formula & method & volume of the unit cell \\
\hline
ThCo2Ge2 (I4/mmm, Z = 2, X-ray powder diffraction) & experiment & 167.7 Å³, or 16.77 Å³ per atom \\
K2SbF5 (Cmcm, Z = 4, diffraction) & experiment & 554 Å³, or 17.31 Å³ per atom \\
Co2SiO4 (Pnma, Z = 4, 2 K, diffraction) & experiment & 294.3 Å³, or 10.51 Å³ per atom \\
Tl3BSe3 (P21/m, Z = 2, diffraction) & experiment & 380.5 Å³, or 27.18 Å³ per atom \\
Bi2PbS4 (Pnma, Z = 4, diffraction) & experiment & 705.3 Å³, or 25.19 Å³ per atom \\
ZnCu2SiS4 (Pmn21, 16 atoms per cell, 296 K, diffraction) & experiment & 292.2 Å³, or 18.26 Å³ per atom \\
YbCu2Ge2 (CeAl2Ga2 type, I4/mmm, 10 atoms per cell) & experiment & 167.4 Å³, or 16.74 Å³ per atom \\
BaSO4 (Pnma, 24 atoms per cell, diffraction) & experiment & 347 Å³, or 14.46 Å³ per atom \\